Calculated properties

GGA-PBEsol run on Cu2ZnBr4 [P-42m, tetragonal], 4.5 GPa finished: lowest optical phonon frequency at Γ (imaginary shown as negative) = 35.30 cm-1
HSE06 run on La2IrTe [R-3m] finished: lowest optical phonon frequency at Γ (imaginary shown as negative) = 75.04 cm-1
r²SCAN run on corundum-type gallium oxide, (10-10) plane strained biaxially by -2.4% finished: lowest optical phonon frequency at Γ (imaginary shown as negative) = 164.3 cm-1, mean electronic dielectric constant ε_∞ = 3.951, directionally averaged long-wavelength refractive index = 1.988; vs experiment: Ga2O3 (R-3c): refractive index = 2.01 (film, 269 nm, at 633 nm, spectroscopic ellipsometry); unstrained Ga2O3 (α, corundum, R-3c): electronic permittivity = 3.69
GGA-PBEsol run on Hf4NiZn [Cmmm, orthorhombic], same cell size and shape as Hf4PdZn finished: lowest optical phonon frequency at Γ (imaginary shown as negative) = 22.56 cm-1
HSE06 run on Rb2VCl3F [Immm, orthorhombic], +0.8% [001] uniaxial strain (remark: not the ground state) finished: lowest optical phonon frequency at Γ (imaginary shown as negative) = 47.52 cm-1
r²SCAN run on VCrPt4 [Pmmm, orthorhombic], [010] axis strained by +3%, remaining dimensions unchanged (remark: doubtful) finished: lowest optical phonon frequency at Γ (imaginary shown as negative) = 57.15 cm-1
r²SCAN run on KNaTl2O2 [Cm, monoclinic] finished: lowest optical phonon frequency at Γ (imaginary shown as negative) = 53.66 cm-1, mean electronic dielectric constant ε_∞ = 4.790, directionally averaged long-wavelength refractive index = 2.189
MACE-MPA-0 (machine-learned potential) run on HfCuSn [P63mc], +2% uniaxial strain along [1-100] finished: lowest optical phonon frequency at Γ (imaginary shown as negative) = 94.20 cm-1
GGA-PBEsol run on WMo2Cr [F-43m, cubic], -2.25% biaxial strain in (001), no Poisson relaxation finished: lowest optical phonon frequency at Γ (imaginary shown as negative) = 193.7 cm-1
HISS run on Zr2N2Se [P63/mmc, hexagonal], (0001) plane strained biaxially by +1% finished: lowest optical phonon frequency at Γ (imaginary shown as negative) = 73.09 cm-1
SevenNet-l3i5 (machine-learned potential) run on Ba3Au2Zn2As4 [P-3m1], +3% uniaxial strain along [1-100], other dimensions held finished: lowest optical phonon frequency at Γ (imaginary shown as negative) = 27.06 cm-1
r²SCAN run on CdZn3Hg2S5Se [Cm, monoclinic], (001) plane strained biaxially by +3.6% finished: lowest optical phonon frequency at Γ (imaginary shown as negative) = 13.93 cm-1
r²SCAN run on B4NAs3 [Amm2] finished: lowest optical phonon frequency at Γ (imaginary shown as negative) = -250.7 cm-1
PET-OMat-S (machine-learned potential) run on FeAlGe [P4/nmm, tetragonal] finished: lowest optical phonon frequency at Γ (imaginary shown as negative) = 149.5 cm-1
PET-OMAD-S (machine-learned potential) run on BaCu2 [Fd-3m, cubic] finished: lowest optical phonon frequency at Γ (imaginary shown as negative) = -56.27 cm-1
PET-MAD-S 1.6 (machine-learned potential) run on tin selenide [P21/m, monoclinic], 1.5 GPa finished: lowest optical phonon frequency at Γ (imaginary shown as negative) = 34.67 cm-1
PET-OMat-S (machine-learned potential) run on Y3As2Bi [P-3m1, trigonal], +1.6% biaxial strain in (0001), no Poisson relaxation finished: lowest optical phonon frequency at Γ (imaginary shown as negative) = 74.14 cm-1
HSE06 run on Ta4Cr3 [P6/mmm, hexagonal], +3.6% [0001] uniaxial strain finished: lowest optical phonon frequency at Γ (imaginary shown as negative) = 95.67 cm-1
GGA-PBEsol run on potassium aluminate [Pna21, orthorhombic], same cell size and shape as AgAlO2 finished: lowest optical phonon frequency at Γ (imaginary shown as negative) = -56.03 cm-1
HSE06 run on Ga5AlP4Sb2 [Pmm2, orthorhombic], (001) plane strained biaxially by +0.75% finished: lowest optical phonon frequency at Γ (imaginary shown as negative) = 55.52 cm-1
SOGGA run on Li2RbPS4 [I-42m, tetragonal] finished: lowest optical phonon frequency at Γ (imaginary shown as negative) = 63.69 cm-1, mean electronic dielectric constant ε_∞ = 4.268, directionally averaged long-wavelength refractive index = 2.066, signed birefringence (n_ε − n_ω) = 0.011
r²SCAN run on Ge2Sn [I-4m2, tetragonal] finished: lowest optical phonon frequency at Γ (imaginary shown as negative) = 55.61 cm-1, average lattice thermal conductivity at 300 K = 25.73 W/m-K, κ_L perpendicular to c at 300 K = 27.29 W/m-K, c-axis phonon thermal conductivity κ_ph at T = 300 K = 22.62 W/m-K, κ_l,avg (300 K, no isotope scattering) = 28.10 W/m-K
MACE-MPA-0 (machine-learned potential) run on MgIn2 [I4/mmm, tetragonal], +1.5% [110] uniaxial strain finished: lowest optical phonon frequency at Γ (imaginary shown as negative) = 41.80 cm-1
r²SCAN run on Li7TaO6 [R3, rhombohedral], +1.2% [0001] uniaxial strain finished: lowest optical phonon frequency at Γ (imaginary shown as negative) = 189.6 cm-1, mean electronic dielectric constant ε_∞ = 3.236, directionally averaged long-wavelength refractive index = 1.799, signed birefringence (n_ε − n_ω) = 0.048